The first ionization energy of Re is 756 kJ/mol.

Os's first ionization energy is 814 kJ/mol.